Crystal  Symmetry  System  Method  Average volume per atom [A^3/atom]  observed
Na2PdPtO4  P2/m, No. 10  -  r²SCAN  12.0  -
In2Ge2Ga2TeSe5  Amm2, No. 38  -  HISS  23.7  -
SnGe7Si4  P1, No. 1  -  GFN1-xTB (tight binding)  23.9  -
C40 VSi2  -  +1% biaxial strain in the (11-20) plane  r²SCAN  12.7  unstrained VSi2 (P6422): volume 12.82 Å³/atom (diffraction)
sperrylite (PtAs2)  -  -  PBEsol  17.8  volume 17.71 Å³/atom (diffraction)
LiCuSbO4  Imma  -  r²SCAN  11.4  -
Ag3RhCl6  P21/c, No. 14  -  r²SCAN  21.3  -
ScTiPt2  Cm, No. 8  -  r²SCAN  17.2  -
BaHgAsH  P4/nmm, No. 129  -  LDA  20.7  -
K3Ce3InSe8  R-3m, No. 166  -  r²SCAN+rVV10  31.6  -
AgCuHgGeSe4  Ama2, No. 40  -  r²SCAN  25.1  -
ordered Sn0.25Si0.375Ge0.375  Cm, No. 8  -  Hartree-Fock+SOC  25.3  -
MoRu2  C2/m  +3% uniaxial strain along [100]  PBEsol  14.2  -
Sb2SiTe4  R-3m, No. 166  -  HSE06+D3  28.1  -
NaAg5In7  Imm2, No. 44  -  r²SCAN  22.0  -
Tl2Pu3TeO12  P-1, No. 2  -  r²SCAN+U  19.1  -